Formula; Space group; System; Functional; Remark; Result; experiment
orthorhombic KClO3; Pnma, orthorhombic; -; r²SCAN shifted to the HSE06 gap; -; "direct absorption onset at α = 1 μm⁻¹ 7.34 eV; theoretical blueshift of the absorption onset from the bandgap 0.01 eV; direct absorption onset at α = 10 μm⁻¹ 7.37 eV; direct optical absorption coefficient α at λ = 589 nm 0.00 per μm; ideal solar cell efficiency for a 0.5 μm thick absorber with direct absorption only 0.0 %"; -
junction between Zn0.0625Cd0.0625Mg0.875S and Ge on a (110) Ge substrate; -; -; HSE06 + SOC; this method failed a lab check: barrier for electrons; band offset CBM(Ge) − CBM(Zn0.0625Cd0.0625Mg0.875S) -0.396 eV; -
TeO3; Cmcm; start: r²SCAN; GW (G0W0 from r²SCAN); -; theoretical band-gap energy 3.23 eV; TeO3 (VF3-type rhombohedral (phase I, beta-TeO3), R-3c): band gap = 3.25 eV (powder)
Ba2Au4GaSi3; P-4m2; -; r²SCAN; -; "G-modulus 38.2 GPa; E 99.1 GPa; Poisson's ratio ν 0.30; mass density 9.35 g/cm3; bulk modulus of elasticity 81.6 GPa; universal elastic anisotropy (AU) 0.45"; -
monoclinic Ac3ONSe2; C2/m, monoclinic; -; r²SCAN+rVV10; -; "convex hull distance ΔE_hull 19 meV per atom; atomization energy per atom 6.04 eV per atom; mass density 7.87 g/cm3; ΔHf (incl. SOC) -2.528 eV per atom"; -
Ba2Zn3Bi4; Cmce; -; r²SCAN+rVV10; -; "Vzz(Ba) -2.19 ×10²¹ V/m²; EFG asymmetry parameter η at the Ba site 0.10; magnitude of the Ba quadrupole coupling constant 12.5 MHz; highest-frequency Ba NQR line 6.25 MHz"; -
cubic MnNiAs; F-43m, cubic; -; r²SCAN; -; "dNN(Mn–Ni) 2.43 angstrom; dNN(Ni–As) 2.43 angstrom"; -
triclinic Sn2MoF8; P-1, triclinic; -; r²SCAN+U+rVV10; -; site-resolved magnetic moment (Mo) 1.09 μ_B; -
MgV6O15; P1; -; r²SCAN+U; -; "G-modulus 43.5 GPa; E 113 GPa; Poisson's ratio ν 0.30; mass density 3.69 g/cm3; bulk modulus of elasticity 85.0 GPa; universal elastic anisotropy (AU) 0.92"; -
Mg2GeSe4; Fd-3m; +1.5% biaxial strain in the (001) plane, other dimensions held; LC-ωPBE; -; theoretical band-gap energy 4.98 eV; unstrained Mg2GeSe4 (orthorhombic, Pnma): band gap = 2.02 eV (single crystal)
CoNi5Cu2; I4/mmm; -; r²SCAN; -; "Vzz(Co) 2.27 ×10²¹ V/m²; EFG asymmetry parameter η at the Co site 0.00; magnitude of the Co quadrupole coupling constant 23.1 MHz; highest-frequency Co NQR line 4.95 MHz; Vzz(Cu) 0.09 ×10²¹ V/m²; EFG asymmetry parameter η at the Cu site 0.00"; -
trigonal GaNbF6; P312, trigonal; -; HSE06; -; theoretical band-gap energy 4.27 eV; -